First-principles data

ScMg2ZrAg2Au2 [P-4m2] by r²SCAN -> principal EFG component V$_{zz}$ at the Sc site 0.19 ×10²¹ V/m², EFG asymmetry parameter η at the Sc site 0.00, unsigned quadrupole coupling constant (QCC) of Sc 1.01 MHz, max. NQR freq. (Sc) 0.216 MHz, principal EFG component V$_{zz}$ at the Zr site -0.86 ×10²¹ V/m², EFG asymmetry parameter η at the Zr site 0.00
orthorhombic Ca$_{2}$AgSbS$_{4}$ [Fmm2] by r²SCAN -> maximum electronic contribution to the Pockels coefficient 1.47 pm/V
Ti2VTe6 [C2/m] by r2SCAN+rVV10 -> elastic shear modulus 20.0 GPa, Young's modulus E 50.0 GPa, Poisson's ratio σ 0.25, mass per unit volume 6.27 g/cm3, K 31.0 GPa, elastic anisotropy index Aᵁ 1.3
rhombohedral CaCo(SeO$_{4}$)$_{2}$ [R$\bar{3}$] by r2SCAN+U -> elastic stiffness constant C$_{11}$ 123 GPa, elastic stiffness constant C$_{12}$ 63.0 GPa, elastic stiffness constant C$_{13}$ 39.5 GPa, elastic stiffness constant C$_{33}$ 88.0 GPa, elastic stiffness constant C$_{44}$ 31.6 GPa, elastic stiffness constant C$_{14}$ 8.3 GPa
WO$_{3}$ glass, Ti$_{W}$ defect, mean over sites by HSE06 (remark: this method missed its lab check; a learned potential made the glass; only 2 of 6 sites gave a value) -> vertical defect level above E$_{v}$, charge state -2 to -1 0.18 eV, vertical transition level (-2 → -1), depth below the conduction band minimum 3.54 eV
trigonal PdCo$_{2}$PtIn$_{2}$ [P3m1] by GGA-PBEsol -> minimum optical phonon frequency ω$_{min}$ at the Γ point (imaginary modes negative) 80.64 cm-1
rhombohedral Sr$_{2}$NiPt [R3m] by r2SCAN+rVV10 -> number of 3d electrons per nickel atom in filled states 9.0, mean energy of the filled nickel 3d states measured from the Fermi level -1.60 eV, number of 5d electrons per platinum atom in filled states 9.3, mean energy of the filled platinum 5d states measured from the Fermi level -3.51 eV
hafnium aluminum lanthanum oxide glass (Hf$_{0.67}$Al$_{0.18}$La$_{0.15}$O$_{1.835}$) by r2SCAN+rVV10 (remark: a learned potential made the glass) -> 300 K min. thermal conductivity (Cahill-Pohl) 0.90 W m⁻¹ K⁻¹, κ$_{min}$ (Cahill-Pohl, high-T limit) 1.0 W m⁻¹ K⁻¹, v$_{L}$ 4.77 km s⁻¹, transverse speed of sound 2.52 km s⁻¹
cubic FeCo [Fd$\bar{3}$m] by r²SCAN -> formation energy per atom -0.10 eV per atom
trigonal Na$_{3}$LiBe$_{2}$H$_{8}$ [P$\bar{3}$m1] by r²SCAN -> hull distance 8 meV/atom, cohesive energy (E$_{coh}$) 2.54 eV per atom, mass per unit volume 1.24 g/cm3
cubic PdCuZn$_{2}$ [Fm$\bar{3}$m] by r²SCAN -> Re ε$_{r}$ at 633 nm wavelength -14, dielectric loss factor ε″ at 633 nm wavelength 1.6
orthorhombic Bi$_{2}$ZrO$_{5}$ [Pnma] by r²SCAN -> density of states effective mass for electrons 0.56 m0, conduction band effective density of states N$_{c}$ at 300 K 1.1e+19 per cm³, energy separation to the next conduction band 0.42 eV, hole effective mass m$_{p}$* 0.68 m0, m*$_{DOS}$,h 0.75 m0, effective density of states for holes at T = 300 K 1.6e+19 per cm³
tetragonal Cu$_{2}$ZnSnS$_{4}$ [I$\bar{4}$2m] by r²SCAN -> bulk elastic modulus 77 GPa [experiment: Cu2ZnSnS4 (ordered kesterite, I-4): bulk modulus = 74 GPa (300 K, high-pressure powder XRD)]
hexagonal La$_{2}$O$_{2}$S by r²SCAN -> formation energy per atom -3.46 eV per atom [experiment: formation enthalpy = -1724 kJ/mol (powder, average of compiled experimental values)]
monolayer PtSe2 on Pt(111) by r2SCAN+rVV10 -> unrelaxed interfacial cleavage energy 1.49 J/m^2, height of the monolayer above the substrate surface 2.30 Å, work function Φ of the contact 5.83 eV, E$_{vac}$(with sheet) − E$_{vac}$(without sheet) -0.699 eV
tetragonal NiSn$_{4}$ [P4/mmm] by r²SCAN -> ε″ (interband, 3 eV) 13, ε″ (interband, 5 eV) 4.6
hexagonal Mg$_{6}$CuGa$_{2}$ [P$\bar{6}$2m] by WC -> average DOS within approximately ±0.2 eV of the Fermi level 0.379 states/eV per atom
orthorhombic Sc$_{3}$AgAu [Cmcm] by r²SCAN -> d ln μ/d ln V of the magnetic moment μ -0.53, K 86.1 GPa
hexagonal MnFe$_{6}$Ge$_{6}$ [P6/mmm] by r²SCAN -> principal EFG component V$_{zz}$ at the Mn site -0.61 ×10²¹ V/m², EFG asymmetry parameter η at the Mn site 0.00, unsigned quadrupole coupling constant (QCC) of Mn 4.86 MHz, max. NQR freq. (Mn) 1.46 MHz, principal EFG component V$_{zz}$ at the Fe site -4.35 ×10²¹ V/m², EFG asymmetry parameter η at the Fe site 0.12
orthorhombic Tl$_{2}$InSn$_{2}$Cl$_{7}$ [Imm2] by r2SCAN+rVV10 -> principal EFG component V$_{zz}$ at the Sn site -13.7 ×10²¹ V/m², EFG asymmetry parameter η at the Sn site 0.26
monoclinic NbSeBr$_{3}$ [P2/c], positive charge carriers (holes) by r2SCAN + SOC (remark: The undoped crystal's own electrons and holes change the coefficient by 10 μV/K or more up to 10¹⁹ per cm³ at 900 K, and the second set's often at heavier doping and lower temperature too. Those values hang on the gap, and on giving electrons and holes the same relaxation time. r2SCAN usually makes a gap too narrow. HSE06 gives these bands a gap of 1.68 eV) -> highest power factor normalised by the relaxation time at 300 K 4.8 ×10¹⁰ W/(m K² s), highest power factor normalised by the relaxation time at 600 K 6.9 ×10¹⁰ W/(m K² s), highest power factor normalised by the relaxation time at 900 K 6.3 ×10¹⁰ W/(m K² s)
hexagonal ThMn$_{3}$Ni$_{2}$ [P6/mmm] by r²SCAN -> elastic shear modulus 49 GPa, Young's modulus E 128 GPa
monoclinic PdPt$_{8}$Cu$_{2}$ [C2/m] by r²SCAN -> calculated E$_{g}$ (with SOC) 0.00 eV
tetragonal Ag$_{2}$Au$_{8}$Sb [P4/mmm] by r²SCAN -> reflectivity for light of wavelength 450 nm 59 %, reflectivity for light of wavelength 550 nm 70 %, reflectivity for light of wavelength 633 nm 72 %, reflectivity for light of wavelength 650 nm 75 %